Simulation summary

* MnNi9Si2 (P4/mmm, tetragonal): r2SCAN meta-GGA shear modulus 105 GPa, Young's modulus 270 GPa, Poisson ratio 0.29, density 8.29 g/cm³, hydrostatic bulk modulus 218 GPa, universal anisotropy index 0.83
* CuMnZr6 (I4/mmm, tetragonal): r2SCAN meta-GGA shear modulus 38.4 GPa, Young's modulus 101 GPa, Poisson ratio 0.32, density 6.74 g/cm³, hydrostatic bulk modulus 95.3 GPa, universal anisotropy index 0.68
* bct Sn (I4/mmm, tetragonal): r2SCAN meta-GGA shear modulus 11.2 GPa, Young's modulus 31.2 GPa, Poisson ratio 0.40, density 7.24 g/cm³, hydrostatic bulk modulus 48.7 GPa, universal anisotropy index 2.1 [experiment: bulk modulus = 56.65 GPa (body-centered tetragonal, high-pressure phase, extrapolated to zero pressure, diamond anvil XRD); Sn (I41/amd): shear modulus = 17.2 GPa, Young's modulus = 55 GPa (polycrystal, rolled), Poisson's ratio = 0.36; Sn (body-centred tetragonal, I41/amd): density = 7.28 g/cm³]
* Fe8InNb3 (P3m1, trigonal): r2SCAN meta-GGA shear modulus 82.6 GPa, Young's modulus 210 GPa, Poisson ratio 0.27, density 8.41 g/cm³, hydrostatic bulk modulus 152 GPa, universal anisotropy index 0.14
* As2BaCoNi (I-4m2, tetragonal): r2SCAN meta-GGA shear modulus 38.2 GPa, Young's modulus 97.6 GPa, Poisson ratio 0.28, density 6.74 g/cm³, hydrostatic bulk modulus 72.7 GPa, universal anisotropy index 0.91
* FeGe3Ni12 (P4/mmm, tetragonal): r2SCAN meta-GGA shear modulus 99 GPa, Young's modulus 257 GPa
* Ru6Sc5Si (Immm, orthorhombic): r2SCAN meta-GGA shear modulus 68.2 GPa, Young's modulus 180 GPa, Poisson ratio 0.32, density 7.66 g/cm³, hydrostatic bulk modulus 167 GPa, universal anisotropy index 0.38
* Ga4La3Zn4 (Immm, orthorhombic): r2SCAN meta-GGA shear modulus 43 GPa, Young's modulus 108 GPa
* Ca2MgNi16 (R3m, rhombohedral): r2SCAN meta-GGA shear modulus 76.3 GPa, Young's modulus 195 GPa, Poisson ratio 0.28, density 7.24 g/cm³, hydrostatic bulk modulus 146 GPa, universal anisotropy index 0.07
* C12H22ClNO4 (P21, monoclinic): r²SCAN+rVV10 shear modulus 6.7 GPa, Young's modulus 17.6 GPa, Poisson ratio 0.30, density 1.44 g/cm³, hydrostatic bulk modulus 14.7 GPa, universal anisotropy index 0.59
* Sc2Zr (C2/c, monoclinic): r2SCAN meta-GGA shear modulus 37.0 GPa, Young's modulus 93.5 GPa, Poisson ratio 0.26, density 4.15 g/cm³, hydrostatic bulk modulus 66.1 GPa, universal anisotropy index 0.05
* Zr3Co2Al5 (P4/mbm): r2SCAN meta-GGA shear modulus 90.4 GPa, Young's modulus 222 GPa, Poisson ratio 0.23, density 5.41 g/cm³, hydrostatic bulk modulus 136 GPa, universal anisotropy index 0.16
* Ta6MoIr (I4/mmm): r2SCAN meta-GGA shear modulus 106 GPa, Young's modulus 277 GPa, Poisson ratio 0.31, density 16.7 g/cm³, hydrostatic bulk modulus 236 GPa, universal anisotropy index 0.04
* Ba3F10Zr (Cmcm, orthorhombic): r2SCAN meta-GGA shear modulus 26.9 GPa, Young's modulus 70.8 GPa, Poisson ratio 0.32, density 5.17 g/cm³, hydrostatic bulk modulus 64.7 GPa, universal anisotropy index 0.05
* OTi3Zn (P4/mbm, tetragonal): GGA-PBEsol shear modulus 53 GPa, Young's modulus 144 GPa
* Fe2I3Te (Cm, monoclinic): r²SCAN+U+rVV10 shear modulus 9 GPa, Young's modulus 24 GPa
* V4MnFe (C2/m): r2SCAN meta-GGA shear modulus 82.0 GPa, Young's modulus 194 GPa, Poisson ratio 0.19, density 6.80 g/cm³, hydrostatic bulk modulus 102 GPa, universal anisotropy index 0.18
* B2C2Mg (Cmce, orthorhombic): r2SCAN meta-GGA shear modulus 112 GPa, Young's modulus 274 GPa
* Ca2Ru2SiSn (P4mm, tetragonal): r2SCAN meta-GGA shear modulus 39.8 GPa, Young's modulus 98.7 GPa, Poisson ratio 0.24, density 5.40 g/cm³, hydrostatic bulk modulus 58.9 GPa, universal anisotropy index 1.1
* Ga4Rh2RuSr (R-3m, rhombohedral): r2SCAN meta-GGA shear modulus 54.9 GPa, Young's modulus 140 GPa, Poisson ratio 0.27, density 7.88 g/cm³, hydrostatic bulk modulus 96.4 GPa, universal anisotropy index 0.91
* Ga2Mg4Y (P42/mnm, tetragonal): r2SCAN meta-GGA shear modulus 26.4 GPa, Young's modulus 68.1 GPa, Poisson ratio 0.29, density 3.59 g/cm³, hydrostatic bulk modulus 53.5 GPa, universal anisotropy index 1.6
* Ba3Pt2Zn2 (Immm, orthorhombic): r2SCAN meta-GGA shear modulus 14.7 GPa, Young's modulus 39.2 GPa, Poisson ratio 0.33, density 7.62 g/cm³, hydrostatic bulk modulus 38.3 GPa, universal anisotropy index 0.45
* Bi3SbSe6 (P21/m, monoclinic): r²SCAN+D4 shear modulus 10 GPa, Young's modulus 27 GPa
* CdHg2SSe2 (Cmc21, orthorhombic): r²SCAN+rVV10 shear modulus 13 GPa, Young's modulus 37 GPa
* CaO4Tl2 (Cmcm, orthorhombic): r2SCAN meta-GGA shear modulus 47.2 GPa, Young's modulus 126 GPa, Poisson ratio 0.34, density 8.78 g/cm³, hydrostatic bulk modulus 128 GPa, universal anisotropy index 0.37
* Fe9HfY2 (R-3m, rhombohedral): r2SCAN meta-GGA shear modulus 53.9 GPa, Young's modulus 140 GPa, Poisson ratio 0.30, density 7.86 g/cm³, hydrostatic bulk modulus 119 GPa, universal anisotropy index 0.10
* GaO8Pt3 (R-3m, rhombohedral): r²SCAN+rVV10 shear modulus 43.3 GPa, Young's modulus 111 GPa, Poisson ratio 0.29, density 9.37 g/cm³, hydrostatic bulk modulus 53.2 GPa, universal anisotropy index 7.8
* Ga2IrLa6 (Amm2, orthorhombic): r2SCAN meta-GGA shear modulus 15.0 GPa, Young's modulus 40.9 GPa, Poisson ratio 0.36, density 7.33 g/cm³, hydrostatic bulk modulus 50.0 GPa, universal anisotropy index 1.0
* Ba2ZnIn2 (C2/m): r2SCAN meta-GGA shear modulus 14.8 GPa, Young's modulus 37.6 GPa, Poisson ratio 0.27, density 5.57 g/cm³, hydrostatic bulk modulus 27.3 GPa, universal anisotropy index 0.40
* Li2Eu5O8 (C2/m): r2SCAN meta-GGA shear modulus 53.9 GPa, Young's modulus 142 GPa, Poisson ratio 0.31, density 7.59 g/cm³, hydrostatic bulk modulus 124 GPa, universal anisotropy index 1.6
* COZr6 (P-31c, trigonal): r2SCAN meta-GGA shear modulus 57.5 GPa, Young's modulus 151 GPa, Poisson ratio 0.31, density 6.42 g/cm³, hydrostatic bulk modulus 132 GPa, universal anisotropy index 0.53
* CoV (Pm-3m, cubic): r2SCAN meta-GGA shear modulus 105 GPa, Young's modulus 270 GPa